Calculated properties

r²SCAN run on Gd(SO4)(OH) (P21/c) (remark: without LO-TO splitting) finished: top optical phonon = 3679 cm⁻¹
r²SCAN run on uranium(III) nitride (R-3m) finished: net moment = 0.0 μB per atom
PBEsol+DMFT at 600 K run on Ba3Ta5O15 (P4/mbm) finished: magnetic ions' share of the states at the poorer edge of the gap by DMFT, taken as 0 if there is no gap or a wide band sets it = 0.00 %
MS-B86bl run on cubic perovskite SrFeO3 (Pm-3m) finished: density of states within about 0.2 eV of the Fermi level = 0.207 states/eV per atom, spin polarisation near the Fermi level = -17.52 %, largest spin moment on one atom = 3.104 μB [measured: ordered moment 2.96 μB (cubic perovskite, single crystal, for Fe, 2 K, single-crystal neutron diffraction)]
r2SCAN+rVV10 run on Ru(11-20) contact to 1L-α-In2Se3 (octahedral In down) (remark: the sheet didn't stay whole) finished: unrelaxed work of separation = 4.917 J/m², spacing = 1.307 Å, work function of the contact = 4.461 eV, change of vacuum level on adding the sheet = -0.268 eV
PET-OMat-S (machine-learned potential) run on Fe5Al6 (Immm), (010)-plane biaxial strain: +1% finished: energy relative to the unstrained cell = 1.501 meV/atom, mean in-plane stress, positive in tension = 1.846 GPa
r²SCAN run on zinc-blende mercury(II) telluride, (001)-plane biaxial strain: +1.2% finished: energy relative to the unstrained cell = 1.053 meV/atom, mean in-plane stress, positive in tension = 0.412 GPa
r2SCAN+U+rVV10 run on CrUI6 (C2/m) finished: sizes of spin moments (with spin-orbit coupling, Cr) = 3.71 μB, sizes of spin moments (with spin-orbit coupling, U) = 2.06 μB, net spin moment (with spin-orbit coupling) = 5.93 μB per formula unit
r2SCAN+U run on CuZnSnO4 (Imma) finished: nearest neighbours (Zn–O) = 1.98 Å, nearest neighbours (Cu–O) = 2.00 Å, nearest neighbours (Sn–O) = 2.06 Å
r²SCAN run on La2MoTe3O12 (Pnma) finished: mean electron mass = 5.60 electron masses
r²SCAN run on ZrTaC2 (R-3m) finished: plasma energy in r2SCAN = 6.23 eV, resistivity at 300 K of a square wire 8 nm wide in r2SCAN = 30.5 μΩ cm, phonon-limited resistivity at 77 K by Ziman's formula in r2SCAN = 1.90 μΩ cm, Drude lifetime of the electrons at 300 K in r2SCAN = 7.2 fs, rise of the phonon-limited resistivity with temperature at 300 K in r2SCAN = 0.448 % per K, ratio of the highest to the lowest resistivity by direction = 1.15
r²SCAN run on CaRh2Ge2 (P4/nmm) finished: reflectance (450 nm) = 49 %, reflectance (550 nm) = 54 %, reflectance (633 nm) = 66 %, reflectance (650 nm) = 67 %
r²SCAN run on PbGaNpO5 (C2/c) finished: magnetisation = 0.19 T
r²SCAN run on NiAlPSe (R3m) finished: volume = 19 Å³ per atom
r²SCAN run on CoPd5As (P4/mmm) finished: electrons per atom (filled shells, As 4p) = 3.4, band centre from the Fermi level (filled shells, As 4p) = -4.93 eV
r2SCAN+rVV10 run on C16H17NO2S (P21) finished: volume = 9 Å³ per atom